Q: What does r²SCAN+rVV10 give for SbN2Te2 (space group C2/m, no. 12)?
A: The bulk modulus B0 is 14 GPa.

Q: What does HISS give for the (010) face of Zr2CrN3 (space group Immm, no. 71) (film 4.5 angstroms in thickness)?
A: The WF is 2.26 eV.

Q: What does r²SCAN with HSE06 band edges give for a vacant As site (VAs) in MgCuAs (space group P4/nmm, no. 129) (in the growth environment that most promotes this defect) (remark: further charges may be stable)?
A: The ΔEf(q = +1) with the Fermi energy at the VBM is 2.40 eV and the ΔEf(q = 0) with the Fermi energy at the VBM is 2.62 eV.

Q: What does r²SCAN with spin–orbit coupling give for free carriers (electrons) in BaLa2ZnS5 (space group I4/mcm, no. 140)?
A: The (S²σ/τ)_max at room temperature is 3.3 ×10¹⁰ W/(m K² s), the (S²σ/τ)_max at T = 600 K is 9.0 ×10¹⁰ W/(m K² s) and the (S²σ/τ)_max at T = 900 K is 14 ×10¹⁰ W/(m K² s).

Q: What does r2SCAN give for NiMoN2 (space group P63/mmc, no. 194)?
A: The shear modulus is 155 GPa and the modulus of elasticity in tension is 394 GPa.

Q: What does r²SCAN+U give for EuMn2O3 (space group P-3m1, no. 164)?
A: The absolute value of the nuclear quadrupole coupling constant of manganese is 12.7 MHz and the highest pure quadrupole resonance frequency of manganese is 3.80 MHz.

Task: estimate the r2SCAN result for BaAlGeH (space group P3m1, no. 156).
Answer: vibrational Helmholtz energy A_vib at 50 K 70 meV atom⁻¹, vibrational Helmholtz energy A_vib at 100 K 67 meV atom⁻¹, vibrational Helmholtz energy A_vib at 200 K 51 meV atom⁻¹, vibrational Helmholtz energy A_vib at 298 K 27 meV atom⁻¹, vibrational Helmholtz energy A_vib at 600 K -82 meV atom⁻¹ and vibrational Helmholtz energy A_vib at 1000 K -280 meV atom⁻¹

Task: estimate the r²SCAN+rVV10 result for RbTlCuCl5 (space group C2/c, no. 15).
Answer: formation energy relative to the convex hull 67 meV atom⁻¹, crystal binding energy relative to isolated atoms 2.97 eV per atom, density ρ 3.90 g/cc and ΔEf with SOC -1.227 eV per atom

Q: What does PBEsol give for CaCu2As2 (space group P-3m1, no. 164)?
A: The softest optical mode frequency at q = 0 (negative if unstable) is 81.83 cm⁻¹, the 300 K lattice-scattering resistivity in the basal plane is 19.66 micro-ohm cm, the c-axis resistivity due to electron-phonon scattering at room temperature is 48.53 micro-ohm cm, the electron-phonon coupling strength λ is 0.395 and the mean free path le of conduction electrons at room temperature is 6.258 nm.

Q: What does r²SCAN+U give for NaMnF3 (space group Pnma)?
A: The spacing between the uppermost valence band and the next one of like spin is 0.00 eV.

Task: estimate the r2SCAN result for Ag5Fe4Ga3Se12 (space group C2, no. 5).
Answer: largest atom-resolved magnetic moment 3.50 μB, saturation magnetization 0.00 T and ferromagnetic stabilization energy relative to the lowest competing magnetic order -178 meV per magnetic atom

Q: What does HSE06 give for a vacant Pt site (VPt) in Ba4PtTi2O10 (space group Cmce, no. 64)?
A: The (−4/−3) level relative to the valence band maximum is 1.07 eV and the (−4/−3) level's depth below the conduction band minimum is 2.64 eV.

Task: estimate the HSE06 result for an Al–Al defect pair (AlSi–AlSi) in Si.
Answer: pair binding energy for (Al_Si-Al_Si) (q = 0) formed from Al_Si (q = -1) + Al_Si (q = -1) + 2 h⁺ (> 0 is attractive) 0.67 eV, pair binding energy for (Al_Si-Al_Si) (q = -1) formed from Al_Si (q = -1) + Al_Si (q = -1) + h⁺ (> 0 is attractive) 0.21 eV and pair binding energy for (Al_Si-Al_Si) (q = -2) formed from Al_Si (q = -1) + Al_Si (q = -1) (> 0 is attractive) -0.83 eV

Task: estimate the r2SCAN result for Cd3V2O8 (space group Cmce).
Answer: formation energy relative to the convex hull 1 meV atom⁻¹, crystal binding energy relative to isolated atoms 4.75 eV per atom and density ρ 5.43 g/cc

Task: estimate the r²SCAN+U shifted to the HSE06 gap result for Ti11O18 (space group P1, no. 1).
Answer: long-wavelength refractive index 2.57, ion-clamped dielectric constant 6.62, refractive index at 589 nm 2.65, double refraction at long wavelengths 0.171, birefringence at a wavelength of 589 nm 0.438 and optical absorption edge at 1 μm⁻¹ (direct transitions only) 1.57 eV

Task: estimate the LDA result for Pd2Se (space group P63/mmc, no. 194).
Answer: DOS within ~0.2 eV of EF 0.571 states/eV per atom

Q: What does r2SCAN give for Cu5In (space group P-62m, no. 189)?
A: The principal EFG component Vzz at the In site is 3.50 ×10²¹ V/m², the electric field gradient asymmetry η at the indium nucleus is 0.00, the absolute value of the nuclear quadrupole coupling constant of indium is 65.3 MHz and the highest pure quadrupole resonance frequency of indium is 10.9 MHz.

Task: estimate the r²SCAN+rVV10 result for CsTaBr6 (space group F-43m, no. 216).
Answer: formation energy relative to the convex hull 31 meV atom⁻¹, crystal binding energy relative to isolated atoms 3.59 eV per atom, density ρ 4.45 g/cc and ΔEf with SOC -1.337 eV per atom

Q: What does r2SCAN give for LaNbGa (space group P4/nmm)?
A: The cell volume per atom is 24.8 Å³/atom.

Task: estimate the r²SCAN with HSE06 band edges result for Co on Mg's site in double perovskite Ba2MgWO6 (space group Fm-3m) (in the growth that favours it most) (remark: further charges may be stable).
Answer: ΔEf(q = +3) with the Fermi energy at the VBM -4.22 eV, ΔEf(q = +2) with the Fermi energy at the VBM -3.07 eV, ΔEf(q = +1) with the Fermi energy at the VBM -1.79 eV and ΔEf(q = -1) with the Fermi energy at the VBM 3.45 eV

Q: What does r2SCAN give for YNiGa3Ge (space group I4mm, no. 107)?
A: The average imaginary part of the interband relative permittivity (800–2500 nm) is 37.

Task: estimate the r2SCAN result for Tm2OS2 (space group P21/c) (at 600 K).
Answer: cubic anharmonic force as a percentage of the harmonic force at classical thermal displacements 22, four-phonon share of heat-carrying phonon scattering in per cent 9 and off-diagonal contribution to lattice thermal conductivity in percent 16

Q: What does r2SCAN give for Cr2TiS4 (space group C2/m, no. 12) (remark: without LO-TO splitting)?
A: The highest-frequency Γ mode without LO–TO splitting is 350 cm⁻¹.

Experiment gives CuPtF6 (P-1) a = 4.952, b = 4.985, c = 9.624 Å (single crystal, X-ray diffraction, on the paper's own axes).
Task: estimate the r2SCAN result for CuPtF6 (space group P-1, no. 2).
Answer: length of lattice vector a 4.903 Å, b 4.914 Å and unit-cell parameter c 9.616 Å

Task: estimate the rVV10 result for Tl2Cd2(SO4)3 (space group P213).
Answer: formation energy -1.39 eV per atom

Task: estimate the r2SCAN result for Ni3AlO6 (space group P-3m1, no. 164).
Answer: computed band-gap energy 0.00 eV

Task: estimate the r2SCAN result for the (101) face of La2Au (space group Pnma, no. 62) (top layer La, then Au).
Answer: average surface stress (fxx + fyy)/2 (positive in tension) 1.2 N/m

Task: estimate the r²SCAN+rVV10 result for R-3m Sb(0001) on I41/a BaAu2O4(110) (remark: this method failed a lab check: work of separation).
Answer: ideal work of separation (W_sep) 1.63 J/m²

Q: What does r²SCAN+D4 give for a neutral vacant In site (VIn) (site 3 of 3) in In3GaAl3N7 (space group R3m, no. 160) (42-atom supercell, referenced to the pure elements)?
A: The ΔEf is 5.92 eV.

Q: What does r2SCAN give for the (001) face of TmTaO4 (space group P2/c, no. 13) (top layer half a layer of O, then half a layer of O and O)?
A: The surface energy σ is 1.38 J/m².

Task: estimate the r2SCAN result for AcAgOTe (space group P4/nmm, no. 129).
Answer: softest optical mode frequency at q = 0 (negative if unstable) 45.15 cm⁻¹

Task: estimate the r2SCAN result for a neutral vacant Ni site (VNi) in κ-Zr9Mo4Ni (Ni-rich).
Answer: ΔEf without atomic relaxation 1.69 eV and Δμ_tot 0.0 μB